crystal  symmetry  system  functional  remark  result  experiment
B₅CdLaO₁₀  P2₁/c  -  DFT (r2SCAN)  -  convex hull distance ΔE_hull 0.0 meV per atom; cohesive energy 6.49 eV per atom; crystal density 4.62 g/cm³  -
N₂TeThZr  P2₁/m  -  r2SCAN shifted to the HSE06 gap  -  computed absorption threshold measured from the band-gap energy 0.82 eV; energy at which direct absorption first reaches 10 per micrometre 3.15 eV; α at 589 nm (direct transitions only) 0.00 per μm; theoretical maximum power conversion efficiency of a 0.5 μm thick solar cell from direct absorption 6.5 %  -
Na3Si3N5  P-1  -  DFT (r2SCAN)  -  silicon 3p occupation number per atom 1.2; occupied Si 3p band centre relative to the VBM -4.71 eV; nitrogen 2p occupation number per atom 4.6; occupied N 2p band centre relative to the VBM -3.04 eV  -
AuGa₂/ZnS(110) stack  -  -  DFT (r2SCAN)  -  interfacial energy σ 0.71 J/m^2  -
Ni₅Rh₆W  C2/m  -  DFT (r2SCAN)  -  mean atomic volume 13 A^3/atom  -
NaAsS2  P21/c  -  hybrid DFT (HSE06)  -  computed Eg (direct) 2.02 eV; computed band gap including spin-orbit coupling 2.02 eV  band gap 2.23 eV
Br₁₂RhTb₇  R3̄  -  r2SCAN+rVV10  -  mean atomic volume 31 A^3/atom  -
LaLuO3  Pnma  +2% uniaxial strain along [100]  DFT-PBEsol  -  strain energy 3.457 meV per atom; uniaxial stress (tension positive) 3.885 GPa  -
BeTe₂Zn  I4̄2d  -  DFT (r2SCAN)  signs depend on the cell's orientation  d14 coefficient for second-harmonic generation 25.4 pm/V  -
Cs2GeH4  P21/m  -  r2SCAN+rVV10 shifted to the HSE06 gap  -  long-wavelength refractive index 1.69; high-frequency dielectric constant 2.85; real refractive index (589 nm) 1.75; optical anisotropy Δn in the long-wavelength limit 0.054; birefringence at a wavelength of 589 nm 0.068; Abbe number Vd 14  -
Na2InNbO4  I-42m  -  r2SCAN+D3(BJ)  -  lowest zone-center optical phonon frequency (negative if imaginary) -131.5 cm⁻¹; average ε∞ 4.110; static refractive index n(0) averaged over directions 2.027; ne − no -0.038  -
LaIn2Ge  P4mm  -  DFT (r2SCAN)  -  median phonon energy weighted by contribution to the resistivity at 77 K 11 meV  -
MgPtCuZn  I-4m2  -  DFT (r2SCAN)  -  volume-specific absorption cross-section σ_abs/V of a small sphere in H₂O (400–700 nm) 25 μm²/μm³; volume-specific absorption cross-section σ_abs/V of a small sphere in H₂O (700–1350 nm) 2.7 μm²/μm³  -
Ba₈Pd₂PtRh  Cmmm  -  DFT (r2SCAN)  -  volume-specific absorption cross-section σ_abs/V of a small sphere in H₂O (400–700 nm) 29 μm²/μm³; volume-specific absorption cross-section σ_abs/V of a small sphere in H₂O (700–1350 nm) 7.6 μm²/μm³  -
GeLa₄S₃  R3̄m  -  r2SCAN+rVV10  -  ε″ (interband, 3 eV) 5.4; ε″ (interband, 5 eV) 5.1  -
B₇FeZr₃  Cmcm  -  DFT (r2SCAN)  -  plasma frequency 2.28 eV; root-mean-square Fermi velocity 2.63 ×10⁵ m/s; ρ0λ product 27.6 ×10⁻¹⁶ Ω m²; lowest plasma frequency ωp 2.10 eV; maximum plasma energy ħω_p 2.60 eV; resistivity–mean free path product along the best axis 22.5 ×10⁻¹⁶ Ω m²  -
FeInMgO₄  P2₁/m  -  r2SCAN+U  -  crystal density 5.19 g/cm³  -
I₅LiNa₄ (100) surface  Immm  8.9 Å film  r2SCAN+D4  -  computed electronic band gap 4.1 eV  -
LaN₈Np₃Sr₂  Cm  -  DFT (r2SCAN)  -  E_f -1.3 eV per atom  -
TaNbAs2  Pc  -  DFT-PBEsol  -  mean atomic volume 17 A^3/atom  -
Sc3Au2In3  P-62m  -  DFT (r2SCAN)  -  Sc-site Vzz 2.50 ×10²¹ V/m²; EFG asymmetry parameter η at the Sc site 0.74; abs(CQ) for Sc 13.3 MHz; frequency of the uppermost Sc NQR line 2.69 MHz; In-site Vzz -8.14 ×10²¹ V/m²; EFG asymmetry parameter η at the In site 0.14  -
LuMgNO  Pmma  -  MACE-MPA-0 (machine-learned potential)  -  lowest zone-center optical phonon frequency (negative if imaginary) 72.68 cm⁻¹  -
CsHIKO  P2₁/m  -  r2SCAN+rVV10 shifted to the HSE06 gap  -  energy at which direct absorption first reaches 1 per micrometre 4.75 eV; computed absorption threshold measured from the band-gap energy 0.14 eV; energy at which direct absorption first reaches 10 per micrometre 5.66 eV; α at 589 nm (direct transitions only) 0.00 per μm; theoretical maximum power conversion efficiency of a 0.5 μm thick solar cell from direct absorption 0.0 %  -
Ga2(SeO3)3  P63/m  -  DFT (r2SCAN)  -  rms vibrational amplitude of gallium along a single axis at T = 0 K 0.039 Å; rms vibrational amplitude of selenium along a single axis at T = 0 K 0.039 Å; rms vibrational amplitude of oxygen along a single axis at T = 0 K 0.058 Å  -